Calculated properties

We ran r2SCAN meta-GGA on Ca6Pd2Bi (Immm) and found that its cell volume per atom is 29.7 Å3/atom.

We ran MACE-MPA-0 (machine-learned potential) on InBr2I (P63/mmc) (remark: doubtful: it relaxed to a cell whose proportions differ from the given one's by over 8%) and found that its cell volume per atom is 52.7 Å3/atom.

We ran r2SCAN meta-GGA on weberite-type Gd3NbO7 (C2221) and found that its cell volume per atom is 13.8 Å3/atom.

We ran r2SCAN+rVV10 on KMgAuTe2 (Cmme) and found that its cell volume per atom is 32.1 Å3/atom.

When ordered SrSn0.75Si0.125Ge0.125 (Fmm2) is calculated with r2SCAN meta-GGA, the cell volume per atom is 33.3 Å3/atom.

We ran r2SCAN meta-GGA on Pt2Ag (P-3m1) and found that its cell volume per atom is 15.8 Å3/atom.

When ZnIn (P21/m) is calculated with r2SCAN meta-GGA, the cell volume per atom is 20.8 Å3/atom.

When TlNaTeBr4Cl2 (C2) is calculated with HSE12, the cell volume per atom is 36.2 Å3/atom.

We ran SG4 on PtPd2In3 (P4/mmm) and found that its cell volume per atom is 17.2 Å3/atom.

We ran r2SCAN meta-GGA on MgScBi (P4/nmm) and found that its cell volume per atom is 25.5 Å3/atom.

When BaPdZn2Al (Imm2) (at 2 GPa) is calculated with r2SCAN meta-GGA, the cell volume per atom is 21.2 Å3/atom.

We ran r2SCAN meta-GGA on LiAgPbF6 (P312) and found that its cell volume per atom is 14.1 Å3/atom.

When ordered Hf0.5Zr0.5ZnGa2 (I4/mmm) (+1% biaxial strain in the (110) plane) is calculated with PET-OMat-S (machine-learned potential), the cell volume per atom is 17.0 Å3/atom.

When ordered Ti4FeIn0.5Ga2.5 (I4/mmm) is calculated with PET-OMat-S (machine-learned potential), the cell volume per atom is 15.6 Å3/atom.

When MnBeZn2O4 (I-42m) is calculated with r2SCAN meta-GGA, the cell volume per atom is 10.6 Å3/atom.

Experimentally, BaV2O5(SeO3) (Pnma) has a volume of 14.02 Å³/atom (296 K, diffraction). We ran r2SCAN meta-GGA on BaV2O5(SeO3) (Pnma) and found that its cell volume per atom is 14.2 Å3/atom.

When NaLiMnI4 (I-4) is calculated with HSE06 hybrid DFT, the cell volume per atom is 42.4 Å3/atom.

We ran DFT (PBEsol) on NbVMn2 (Fm-3m) and found that its cell volume per atom is 12.7 Å3/atom.

When WIr4Ag3 (I4/mmm) is calculated with HSE06 hybrid DFT, the cell volume per atom is 15.3 Å3/atom.

When InAsSe3 (Cm) is calculated with r2SCAN+rVV10, the cell volume per atom is 25.0 Å3/atom.

Experiment gives Na2UO4 (Pccn) a volume of 14.49 Å³/atom (diffraction). When Na2UO4 (I4/mmm) is calculated with MACE-MPA-0 (machine-learned potential), the cell volume per atom is 16.3 Å3/atom.

When Ta6O (C2/m) (at 3 GPa) is calculated with HSE06 hybrid DFT, the cell volume per atom is 16.1 Å3/atom.

When Ho4Te3S4 (C2/m) is calculated with r2SCAN+rVV10, the cell volume per atom is 26.9 Å3/atom.

We ran optB86b-vdW on ordered SnTe0.25S0.75 (Pm) and found that its cell volume per atom is 26.7 Å3/atom.